Crystal; Symmetry; System; Method; Remark; Result; experimental value
CsHgCl3; P3_2; -; r²SCAN+rVV10; -; "average Cs Bader charge 0.89 e; average Hg Bader charge 0.92 e; average Cl Bader charge -0.60 e"; -
Sc12Ni5Ga; Immm; -; r²SCAN; -; electronic DOS at the Fermi energy 0.91 per eV per atom; -
Ba2LaTaO6; R-3; under uniaxial strain of -0.75% in the [1-100] direction; G0W0+BSE; doubtful; "binding energy of the lowest Q = 0 exciton 0.606 eV; n_BSE(589 nm) 2.204"; -
AsSeBr; R3m; -; r²SCAN+D3(BJ); -; frequency of the lowest Γ-point optical mode (negative values denote imaginary frequencies) 82.09 cm-1; -
β-BaHfP2O8; -; (0001) in-plane biaxial strain of +0.75%; r²SCAN; -; volume per atom 15.2 Å^3/atom; -
Zr5TiRu4; P4/mmm; 99Ru Mössbauer parameters; r²SCAN; -; average Mössbauer isomer shift (IS) referenced to ruthenium metal -0.04 mm/s; -
TaPd9Ga2; P4/mmm; -; r²SCAN; -; calculated band-gap energy 0.00 eV; -
Sm2Sn2O7; Fd-3m; -; r²SCAN; -; enthalpy of formation -2.83 eV per atom; formation enthalpy = -3059 kJ/mol (drop solution calorimetry with the oxides' enthalpies)
CaHSBr (11-20) surface; P6_3mc; thickness t = 10.8 Å; HSE; -; specific surface energy 0.31 J/m^2; -
Ba4TiO6; R-3c; -; r²SCAN; -; "r2SCAN phonon thermal conductivity in the a direction at 300 K from Boltzmann transport theory 1.93 W/(m K); lattice thermal cond. κ_latt ∥ b (T = 300 K, r2SCAN, Boltzmann eq.) 1.93 W/(m K); lattice thermal conductivity κL in the c direction at 300 K from the phonon BTE with the r2SCAN functional 2.39 W/(m K); mean free path above which phonons carry half of the heat at 300 K (Boltzmann transport, r²SCAN) 16.9 nm; Tr(κL)/3 of the isotopically pure material at 300 K (BTE, r2SCAN functional) 2.09 W/(m K); r2SCAN BTE 4ph share of heat-carrying phonon scattering at T = 300 K 8.7 %"; -
HfIrZn; Cmcm; -; r²SCAN; -; net magnetic moment μ 0.00 μB/atom; -
Li2O; P4_2/mnm; -; LDA; -; "elastic tensor component C13 41.10 GPa; elastic tensor component C33 197.7 GPa; elastic tensor component C44 59.99 GPa; Poisson's ratio (Hill) 0.310"; -
La2TeO6; P2_12_12_1; -; r²SCAN; -; highest longitudinal-optic (LO) polar mode frequency 726 cm-1; -
Er2TeS2; Immm; -; r²SCAN+rVV10; -; largest principal value of the r2SCAN BTE lattice thermal conductivity tensor at 300 K 5.12 W/(m K); -
IrPd3Cu4; P4/mmm; on the lattice of IrPd3Zn4; r²SCAN+SOC; -; density of states N(E) averaged over approximately EF ± 0.2 eV 1.060 states/eV per atom; -
KCaSmBr6; P-31c; -; r²SCAN+rVV10; -; enthalpy of formation -2.16 eV per atom; -
WSi2(001)/Ba4Sb2O(001) contact; -; -; r²SCAN+rVV10 with HSE06 band edges; this method failed a lab check: a barrier's change between two metals on one substrate; "φBn 0.30 eV; φBp 0.66 eV"; -
CoIrCuSi; F-43m; -; r²SCAN; -; "small-sphere absorption in water over the 400–700 nm range 20 μm²/μm³; small-sphere absorption in water over the 700–1350 nm range 4.2 μm²/μm³"; -
K2B2S5; Pnma; -; r²SCAN+rVV10; -; "K 3p electron count per atom (filled states) 6.0; occupied K 3p band centre relative to the VBM -12.76 eV; B 2p electron count per atom (filled states) 2.3; S 3p electron count per atom (filled states) 4.5; occupied S 3p band centre relative to the VBM -2.49 eV"; -
LaGaTe2; P2_1/m; F(Te) defect, reduced coordinates (0.7, 0.25, 0.42), position 2e; r²SCAN+rVV10 with HSE06 band edges; further charges may be stable; "ε(+1/-1) − Ev 1.12 eV; Ec − ε(+1/-1) 0.40 eV"; -
Mg3N2; Ia-3; -; r²SCAN; -; "Mg-site Vzz -1.90 ×10²¹ V/m²; electric field gradient asymmetry η at the magnesium nucleus 0.43; Mg quadrupolar coupling constant CQ (absolute value) 9.16 MHz; highest ν_NQR(Mg) 2.66 MHz"; -
BaGe2P2; P42mc; Se on P's site, in the growth that favours it most; r²SCAN with HSE06 band edges; -; formation energy with the Fermi level at midgap 1.32 eV; -
WMnRuAl; F-43m; -; r²SCAN; -; bulk modulus 272 GPa; -
BaBi2B4O10; P2_1/c; V(O) defect, 4e (0.44, 0.12, 0.41), under optimal growth conditions for forming this defect; r²SCAN with HSE06 band edges; further charges may be stable; "defect formation energy of the +2 charge state for EF at the valence band edge -3.13 eV; defect formation energy of the +1 charge state for EF at the valence band edge -0.50 eV; defect formation energy of the 0 charge state for EF at the valence band edge 2.30 eV"; -